Laboratory data

composition	unit cell volume (measured)
LaO (Fm-3m, 8 atoms per cell, polycrystal, 295 K, synchrotron powder XRD)	136.2 Å³, or 17.03 Å³ per atom